Computed values

PET-OMAD-S (machine-learned potential) run on Zn3CdTe4 in #215 finished: average linear thermal expansion coefficient at 300 K = 8.203 ×10⁻⁶ K⁻¹, Grüneisen parameter at 300 K = 0.852, heat capacity at constant pressure (300 K) = 194.16 J/(mol K), absolute entropy at 298.15 K = 338.72 J/(mol K)
DFT-PBEsol run on CsKBr2 in #123 finished: average linear thermal expansion coefficient at 300 K = 46.23 ×10⁻⁶ K⁻¹, Grüneisen parameter at 300 K = 1.922, heat capacity at constant pressure (300 K) = 106.72 J/(mol K), absolute entropy at 298.15 K = 224.08 J/(mol K)
DFT-PBEsol run on Zr2TaB6 in #166 finished: average linear thermal expansion coefficient at 300 K = 4.943 ×10⁻⁶ K⁻¹, Grüneisen parameter at 300 K = 1.460, heat capacity at constant pressure (300 K) = 146.07 J/(mol K), absolute entropy at 298.15 K = 115.02 J/(mol K)
DFT-PBEsol run on rock salt ScSb finished: average linear thermal expansion coefficient at 300 K = 11.03 ×10⁻⁶ K⁻¹, Grüneisen parameter at 300 K = 1.475, heat capacity at constant pressure (300 K) = 48.38 J/(mol K), absolute entropy at 298.15 K = 71.28 J/(mol K)
DFT-PBEsol run on GaB3As4 in P-43m finished: average linear thermal expansion coefficient at 300 K = 4.989 ×10⁻⁶ K⁻¹, Grüneisen parameter at 300 K = 0.841, heat capacity at constant pressure (300 K) = 155.84 J/(mol K), absolute entropy at 298.15 K = 162.72 J/(mol K)
DFT-PBEsol run on B2 RhAl finished: average linear thermal expansion coefficient at 300 K = 8.610 ×10⁻⁶ K⁻¹, Grüneisen parameter at 300 K = 1.946, heat capacity at constant pressure (300 K) = 45.44 J/(mol K), absolute entropy at 298.15 K = 50.18 J/(mol K)
PET-OMAD-S (machine-learned potential) run on rock-salt LiCl in Fm-3m finished: average linear thermal expansion coefficient at 300 K = 46.68 ×10⁻⁶ K⁻¹, Grüneisen parameter at 300 K = 2.076, heat capacity at constant pressure (300 K) = 49.98 J/(mol K), absolute entropy at 298.15 K = 58.22 J/(mol K); vs experimental value: linear thermal expansion coefficient = 43 10⁻⁶/K (273 K), Grüneisen parameter = 1.639 (rock salt, 300 K), heat capacity = 48.03 J/(mol K) (298.15 K), standard entropy = 59.29 J/(mol K) (NaCl type, 298 K)
PET-OMAD-S (machine-learned potential) run on purple plague (AuAl2) in #225 finished: average linear thermal expansion coefficient at 300 K = 11.57 ×10⁻⁶ K⁻¹, Grüneisen parameter at 300 K = 1.677, heat capacity at constant pressure (300 K) = 69.75 J/(mol K), absolute entropy at 298.15 K = 90.66 J/(mol K)
DFT-PBEsol run on Mo3W in #225 finished: average linear thermal expansion coefficient at 300 K = 4.823 ×10⁻⁶ K⁻¹, Grüneisen parameter at 300 K = 1.663, heat capacity at constant pressure (300 K) = 95.28 J/(mol K), absolute entropy at 298.15 K = 118.56 J/(mol K)
DFT-PBEsol run on Hf2TiB6 in #166 finished: average linear thermal expansion coefficient at 300 K = 4.714 ×10⁻⁶ K⁻¹, Grüneisen parameter at 300 K = 1.338, heat capacity at constant pressure (300 K) = 141.39 J/(mol K), absolute entropy at 298.15 K = 110.97 J/(mol K)
PET-OMAD-S (machine-learned potential) run on HfAl3B8 in P6/mmm finished: average linear thermal expansion coefficient at 300 K = 8.813 ×10⁻⁶ K⁻¹, Grüneisen parameter at 300 K = 1.651, heat capacity at constant pressure (300 K) = 196.1 J/(mol K), absolute entropy at 298.15 K = 158.4 J/(mol K)
PET-OMAD-S (machine-learned potential) run on rock salt AgBr, under 6 GPa pressure finished: average linear thermal expansion coefficient at 300 K = 14.23 ×10⁻⁶ K⁻¹, Grüneisen parameter at 300 K = 1.746, heat capacity at constant pressure (300 K) = 49.94 J/(mol K), absolute entropy at 298.15 K = 96.90 J/(mol K); vs experimental value: AgBr (Fm-3m) at ambient pressure: Grüneisen parameter = 2.28 (derived from expansion, compressibility and heat capacity), heat capacity = 52.4 J/(mol K) (298.15 K, evaluated compilation); AgBr (NaCl type, Fm-3m) at ambient pressure: standard entropy = 25.6 cal/(mol K) (298 K); AgBr (cubic, Fm-3m) at ambient pressure: linear thermal expansion coefficient = 35 10⁻⁶/K (350 K)